W5Ir (Cmmm) / SevenNet-l3i5 (machine-learned potential) / cell volume per atom: 16.1 Å³ per atom
Rb4CdBr6 (R-3c), (01-12) surface, terminated by a half-occupied layer of Rb over Br, from the bulk band edges / r²SCAN+rVV10 / surface electron affinity χ: 1.18 eV
Fe2Co4AlSi (R-3m) / r2SCAN / V_zz at the Fe nucleus: 0.06 ×10²¹ V/m² / asymmetry parameter of the electric field gradient at Fe: 0.00 / V_zz at the Al nucleus: 0.14 ×10²¹ V/m² / asymmetry parameter of the electric field gradient at Al: 0.00 / unsigned quadrupole coupling constant (QCC) of Al: 0.481 MHz / highest pure quadrupole resonance frequency of aluminum: 0.144 MHz
BaZn2 (Imma) / r2SCAN / G: 8.7 GPa / Young's modulus (Y): 24.0 GPa / Poisson's coefficient ν: 0.37 / theoretical density: 5.76 g/cm3 / K: 31.0 GPa / elastic anisotropy (universal index): 2.0
NaBiS2 (sodium bismuth sulfide) (R-3m), on the lattice of CuBiS2 / r²SCAN+D4 / theoretical minimum direct band gap: 2.163 eV; vs measured: NaBiS2 (alloy, Fm-3m): band gap 1.4 eV (nanostructure, optical absorption)
Rb2PaUSe6 (Fm-3m) / r²SCAN+rVV10 / magnetic moment per atom: 0.00 μ_B/atom
C4H6N3NaO6 (P2_1/c) / r²SCAN+rVV10 / cell volume per atom: 9.9 Å³ per atom; vs measured: volume 10.50 Å³/atom (293 K, diffraction)
Hf4Ga2CN (P-3m1) / r2SCAN / electronic density of states N(E_F) with SO coupling: 0.33 per eV per atom
Sc3Mg2Cu (P4/mmm) / r2SCAN / unsigned quadrupole coupling constant (QCC) of Cu: 2.66 MHz / highest pure quadrupole resonance frequency of copper: 1.33 MHz
Ni5InP (P4/mmm) / r2SCAN / formation energy from the elements: -0.33 eV per atom
WSe2 (tungsten diselenide) (P-6m2) / HSE06 with spin–orbit coupling / intrinsic Seebeck coefficient at 900 K: -76 μV/K
GaAlO3 (Cc) / r2SCAN / formation energy from the elements: -2.59 eV per atom
La2Ir3AgGe4 (P-4m2) / r2SCAN / absorptive part of the interband relative permittivity at 3 eV: 10 / absorptive part of the interband relative permittivity at 5 eV: 9.1
LaMg2 (P63/mmc) / r2SCAN / a-axis plasma energy: 2.6 eV / c-axis plasma frequency: 2.2 eV
Co4Nb2O9 (P-3c1) / r²SCAN+rVV10 (remark: in its own antiferromagnetic order) / magnetic moment per atom: 0.00 μ_B/atom
Mg2Zn3S2Te3 (R3m) / PET-MAD-S 1.6 (machine-learned potential) / B_0: 49 GPa